DFT results

WCuO4 in P2/c by r²SCAN+U (remark: the magnetic order is undecided) => largest atomic magnetic moment 0.74 Bohr magnetons, net magnetization 0.18 T, ferromagnetic stabilization energy relative to the lowest competing magnetic order -1 meV per magnetic atom [observed: WCuO4 (triclinic cuproscheelite, P-1): ordered moment = 0.67 μB (for Cu)]
ScRe3Fe8Be4 in Pm-3m by r2SCAN => largest atomic magnetic moment 2.34 Bohr magnetons, net magnetization 0.00 T, Fermi-level spin polarization magnitude 0.00 %, ferromagnetic stabilization energy relative to the lowest competing magnetic order -122 meV per magnetic atom
AcSi in Cmcm by r2SCAN => largest atomic magnetic moment 0.14 Bohr magnetons, net magnetization 0.00 T, Fermi-level spin polarization magnitude 0.00 %
Ga2FeTe5 in R-3m by r²SCAN+rVV10 => largest atomic magnetic moment 2.73 Bohr magnetons, net magnetization 0.00 T, Fermi-level spin polarization magnitude 0.00 %, ferromagnetic stabilization energy relative to the lowest competing magnetic order -54 meV per magnetic atom
Ru13Mn3 in Amm2 by r2SCAN => largest atomic magnetic moment 3.43 Bohr magnetons, net magnetization 0.08 T, Fermi-level spin polarization magnitude 0.00 %, ferromagnetic stabilization energy relative to the lowest competing magnetic order -138 meV per magnetic atom
NiCo3 in P6_3/mmc by r2SCAN => largest atomic magnetic moment 1.94 Bohr magnetons, net magnetization 1.67 T, Fermi-level spin polarization magnitude 48 %, ferromagnetic stabilization energy relative to the lowest competing magnetic order 122 meV per magnetic atom
Cr3Zr2Si5 in C2/c by r2SCAN => largest atomic magnetic moment 1.81 Bohr magnetons, net magnetization 0.00 T, Fermi-level spin polarization magnitude 0.00 %, ferromagnetic stabilization energy relative to the lowest competing magnetic order -40 meV per magnetic atom
Rh3MnSb4 in Pm by r²SCAN+rVV10 => largest atomic magnetic moment 3.88 Bohr magnetons, net magnetization 0.00 T, Fermi-level spin polarization magnitude 0.00 %, ferromagnetic stabilization energy relative to the lowest competing magnetic order -11 meV per magnetic atom
Ga6FeCu5O13 in P-6m2 by r²SCAN+U => largest atomic magnetic moment 3.54 Bohr magnetons, net magnetization 0.00 T, ferromagnetic stabilization energy relative to the lowest competing magnetic order -195 meV per magnetic atom
Y4As3 in I-43d by r²SCAN+D4 (remark: the magnetic order is undecided) => largest atomic magnetic moment 0.21 Bohr magnetons, net magnetization 0.14 T, Fermi-level spin polarization magnitude 26 %, ferromagnetic stabilization energy relative to the lowest competing magnetic order 4 meV per magnetic atom
Fe4B in P-42_1c by r2SCAN => largest atomic magnetic moment 2.66 Bohr magnetons, net magnetization 2.28 T, Fermi-level spin polarization magnitude 30 %, ferromagnetic stabilization energy relative to the lowest competing magnetic order 144 meV per magnetic atom [observed: Fe4B (amorphous): saturation magnetisation = 1.56 T (298 K, saturation induction)]
MnCs3O4 in I-42m by r²SCAN+U (remark: the magnetic order is undecided) => largest atomic magnetic moment 1.57 Bohr magnetons, net magnetization 0.12 T, ferromagnetic stabilization energy relative to the lowest competing magnetic order -0.2 meV per magnetic atom
RuRhBiO6 in Pmn2_1 by r²SCAN+rVV10 => largest atomic magnetic moment 1.16 Bohr magnetons, net magnetization 0.11 T, Fermi-level spin polarization magnitude 84 %, ferromagnetic stabilization energy relative to the lowest competing magnetic order -72 meV per magnetic atom
NiMg8Cu15O32 in C2/m by r²SCAN+U (remark: the magnetic order is undecided) => largest atomic magnetic moment 0.98 Bohr magnetons, net magnetization 0.02 T, ferromagnetic stabilization energy relative to the lowest competing magnetic order 0.0 meV per magnetic atom
Lu6RhBi2 in P-62m by r2SCAN => largest atomic magnetic moment 0.22 Bohr magnetons, net magnetization 0.15 T, Fermi-level spin polarization magnitude 32 %, ferromagnetic stabilization energy relative to the lowest competing magnetic order 5 meV per magnetic atom
FeIn(BO3)2 in R-3 by r²SCAN+U => largest atomic magnetic moment 4.08 Bohr magnetons, net magnetization 0.00 T, ferromagnetic stabilization energy relative to the lowest competing magnetic order -7 meV per magnetic atom
monoclinic MnSb2S4 in C2/m by r²SCAN+rVV10 => largest atomic magnetic moment 4.31 Bohr magnetons, net magnetization 0.00 T, ferromagnetic stabilization energy relative to the lowest competing magnetic order -15 meV per magnetic atom
V2GdO4 in I4_1/amd by r2SCAN (remark: the magnetic order is undecided) => largest atomic magnetic moment 6.82 Bohr magnetons, net magnetization 0.00 T, Fermi-level spin polarization magnitude 0.00 %, ferromagnetic stabilization energy relative to the lowest competing magnetic order -63 meV per magnetic atom
Co19Ir5 in R-3m by r2SCAN => largest atomic magnetic moment 2.02 Bohr magnetons, net magnetization 0.00 T, Fermi-level spin polarization magnitude 0.00 %, ferromagnetic stabilization energy relative to the lowest competing magnetic order -5 meV per magnetic atom
MnMgLa2O6 in R-3 by HSE06 => largest atomic magnetic moment 2.57 Bohr magnetons, net magnetization 0.00 T, ferromagnetic stabilization energy relative to the lowest competing magnetic order -4 meV per magnetic atom
CoMnNb2Si2 in P-62m by r2SCAN => largest atomic magnetic moment 2.88 Bohr magnetons, net magnetization 0.12 T, Fermi-level spin polarization magnitude 10 %, ferromagnetic stabilization energy relative to the lowest competing magnetic order -78.1 meV per magnetic atom
SnNb4Ti2Te in Pmmm by r²SCAN+rVV10 (remark: the magnetic order is undecided) => largest atomic magnetic moment 0.36 Bohr magnetons, net magnetization 0.00 T, Fermi-level spin polarization magnitude 0.00 %, ferromagnetic stabilization energy relative to the lowest competing magnetic order -3 meV per magnetic atom
perovskite MnYbO3 by HSE06 => largest atomic magnetic moment 3.29 Bohr magnetons, net magnetization 1.05 T [observed: MnYbO3 (hexagonal manganite, P63cm): ordered moment = 3.32 μB (single crystal, for Mn, 30 K, single-crystal neutron diffraction)]
Ru3V in R-3m by r2SCAN (remark: the magnetic order is undecided) => largest atomic magnetic moment 0.57 Bohr magnetons, net magnetization 0.14 T, Fermi-level spin polarization magnitude 7 %, ferromagnetic stabilization energy relative to the lowest competing magnetic order 0.0 meV per magnetic atom